First-principles data

Li₂SiO₃ in Cmc2₁
functional: r²SCAN
r2SCAN phonon thermal conductivity in the a direction at 300 K from Boltzmann transport theory: 10.89 W m⁻¹ K⁻¹
κ_lat,b (300 K, BTE, r2SCAN): 12.65 W m⁻¹ K⁻¹
c-axis lattice thermal conductivity at 300 K from the Boltzmann transport equation with r2SCAN: 16.25 W m⁻¹ K⁻¹
Λ_50 at 300 K (phonon BTE, r2SCAN): 45.7 nm
average LTC at 300 K excluding isotope scattering, from r2SCAN Boltzmann transport calculations: 13.45 W m⁻¹ K⁻¹
relative weight of four-phonon processes in the scattering of heat-conducting phonons at 300 K (r2SCAN Boltzmann transport): 6.8 %

orthorhombic Ba2SiO4 in Pnma
functional: BEEF-vdW, with its ensemble's spread
formation energy from the elements: -3.06 eV atom⁻¹
experimental value: formation enthalpy -3.375 eV/atom

Si2BP in I-42d
functional: r²SCAN shifted to the HSE06 gap
theoretical energy difference ΔE (absorption onset minus band gap): 2.06 eV
lowest photon energy with direct absorption coefficient α_dir ≥ 10 μm⁻¹: 4.01 eV
α_dir(589 nm): 0.031 per μm
photovoltaic efficiency limit of a 0.5 μm film from direct optical transitions: 2.0 %

rock-salt LaN in Fm3̄m
functional: rVV10
compression modulus: 122 GPa
experimental value: bulk modulus 135.5 GPa (powder, high-pressure XRD)

Sr₂MnNpO₆ in P2₁/c
functional: r²SCAN+U
hole mass 6° off the ab-plane normal: 1.4 m0
hole eff. mass (b direction): 2.3 m0
valence-band hole effective mass at an angle of 6° to a: 3.5 m0

ZrRh in Pnma
functional: r²SCAN
worst-axis ρ_0λ: 26.5 ×10⁻¹⁶ Ω m²

HoMg in Pm3̄m
functional: r²SCAN
stiffness matrix element C11: 57.2 GPa
stiffness matrix element C12: 39.0 GPa
stiffness matrix element C44: 43.8 GPa

Sr2Ga6O11 in Pnnm
functional: HSE06
theoretical E_g (direct): 4.56 eV
density: 5.21 g/cm3
energy relative to competing phases: 15 meV per atom

La₁₆NiSi₁₁ in P4̄, (211) surface plane, treated as non-magnetic
functional: r²SCAN
surface formation energy: 0.96 J/m²

Ta₄Be₂C₅ in P3̄m1
functional: r²SCAN
density: 12.12 g/cm3
energy relative to competing phases: 19 meV per atom
cohesive energy (E_coh): 7.61 eV atom⁻¹
density of states at the Fermi level: 0.20 per eV per atom

ordered CaS₀.₅Se₀.₅ in R3̄m, +1.5% (0001) biaxial strain
functional: HSE06
theoretical E_g: 3.19 eV

Sr₂Zn₄AlSn₃ in P4̄m2
functional: r²SCAN
nearest-neighbour bond length d(Zn–Sn): 2.64 Å
nearest-neighbour bond length d(Zn–Al): 2.72 Å
nearest-neighbour bond length d(Sr–Sn): 3.44 Å